AM05 gives CsK2P (space group Fm-3m, No. 225) a Poisson's ratio (Voigt–Reuss–Hill average) of 0.280, an aggregate compressional wave velocity V_P of 3.117 km s⁻¹, a shear sound speed (polycrystalline) of 1.722 km s⁻¹ and a Debye temperature from elastic wave velocities of 177.1 K.
DFT (PBE) predicts that BaLaCuTe3 (space group Cmcm, No. 63) has a ρ of 5.89 g/cm³, an energy above the lowest-energy combination of other phases of -7 meV atom⁻¹ and an atomisation energy per atom of 4.13 eV atom⁻¹.
r2SCAN+rVV10 predicts that cubic Cs3Sb (space group Fm-3m) has an electron effective mass of 0.50 m₀.
HSE06 hybrid DFT gives K3TbCl6 (space group R3, No. 146) (remark: 4f levels left out) a theoretical electronic band gap of 6.79 eV.
r2SCAN+U predicts that K2MnPdCl6 (space group P2_1/m, No. 11) has a largest atom-resolved magnetic moment of 4.40 μ_B, a saturation magnetization of 0.00 T and a ferromagnetic stabilization energy relative to the lowest competing magnetic order of -70 meV per magnetic atom.
r2SCAN+rVV10 predicts that TaNbO2I4 (space group Cm) has a magnetic moment per atom of 0.00 μB per atom.
r2SCAN meta-GGA predicts that NaCdP (space group P4/nmm, No. 129) has a ρ of 4.17 g/cm³, an energy above the lowest-energy combination of other phases of 40 meV atom⁻¹ and an atomisation energy per atom of 2.26 eV atom⁻¹.
an optimally tuned hybrid with spin-orbit coupling gives LiGaS2 (space group Pna21) a theoretical electronic band gap of 5.12 eV. Experimentally, it has a band gap of 4.15 eV.
r2SCAN, of the electrons alone, at long wavelengths gives Sr2H3Br (space group P-3m1, No. 164) a refr. index of 1.972 and an optical birefringence of 0.075.
DFT (PBE) gives NbSiC2 (space group P-4m2, No. 115) a DOS within ~0.2 eV of E_F of 0.654 states/eV per atom and a ⟨v_F⟩ of 3.452 10⁵ m/s.
r2SCAN meta-GGA gives TlGaO2 (space group R32) an effective hole mass m_h* along the direction of largest mass of 1.92 m₀, a splitting between the top two valence bands at the VBM of 0.86 eV, a smallest splitting between the lowest and next conduction bands near the conduction band minimum of 1.06 eV, a smallest separation ΔE_min to the next band for near-edge hole states of 0.63 eV, a splitting between the spin-up and spin-down conduction band minima of 0.00 eV and an energy separation between the VBM and the opposite-spin valence band edge of 0.00 eV.
MACE-MPA-0+D3(BJ) (machine-learned potential) predicts that Sc5InN6 (space group C2/m, No. 12) has a G_VRH of 152.4 GPa and an E_VRH of 367.0 GPa.
PET-OMAD-S (machine-learned potential) gives AlCu (space group R-3m, No. 166) a wavenumber of the lowest-lying optical phonon at the Brillouin zone centre (negative if imaginary) of 139.3 cm-1.
r2SCAN meta-GGA predicts that K2MgH4 (space group I4/mmm, No. 139) has a mean atomic volume of 15.6 Å³ per atom. In experiments on K2MgH4 (I4/mmm), the volume is 15.82 Å³/atom (diffraction).
WC gives the (11-20) surface plane of InAlPSb (space group P3m1, No. 156) (8.5 Å thick layer) a theoretical electronic band gap of 0.89 eV.
WC gives the (001) surface of CdO (space group Fm-3m) (18.8 Å film) a DOS within ~0.2 eV of E_F of 0.219 states/eV per atom.
LDA (VWN) gives HfWCN (space group R3m, No. 160) (P = 15 GPa) a theoretical electronic band gap of 0.00 eV.
r2SCAN meta-GGA predicts that Mn2FeSn3 (space group Cmmm) has a ρ of 7.47 g/cm³, an energy above the lowest-energy combination of other phases of 18 meV atom⁻¹, an atomisation energy per atom of 3.50 eV atom⁻¹ and a DOS(E_F) of 0.38 per eV per atom.
revPBE+D3(BJ) gives RbO3F (space group R3m) a ΔE_f of -0.47 eV atom⁻¹.
time-dependent LDA predicts that Ru2Rh (space group Cmcm) has a position of the main maximum of −Im(1/ε) in TD-DFT of 30.7 eV.
r2SCAN meta-GGA gives ScZrBi (space group I4/mmm) a ρ of 7.87 g/cm³, an atomisation energy per atom of 4.57 eV atom⁻¹ and a DOS(E_F) of 1.07 per eV per atom.
r2SCAN with spin-orbit coupling gives K2Sn2BiAs (space group Pmn21) a r2SCAN Rashba coefficient α_R at the CBM of 1.92 eV Å, a uniaxial spin fraction at the CB edge (r2SCAN) of 77 %, an overall single-axis fraction of the CBM spin texture (r2SCAN) of 76 % and a valley splitting at the valence band maximum (r2SCAN) of 0.000 meV.
r2SCAN, of the electrons alone, at long wavelengths gives rutile-type zirconium(IV) oxide (space group P4_2/mnm, No. 136) a refr. index of 2.161 and an optical birefringence of 0.130. Experiment gives ZrO2 (baddeleyite, P21/c) a size of the birefringence of 0.07 (greatest minus least index). Experiment gives ZrO2 (phase not stated) a refractive index of 2.19 (average index).
HSE06+MBD-FI (on r2SCAN+rVV10's structures) gives BaSnF4 (space group P4/nmm) (scheme: MBD-FI, parts: layers) a HSE06 exfoliation energy per unit area with many-body dispersion (MBD-FI) of 17.5 meV/Å².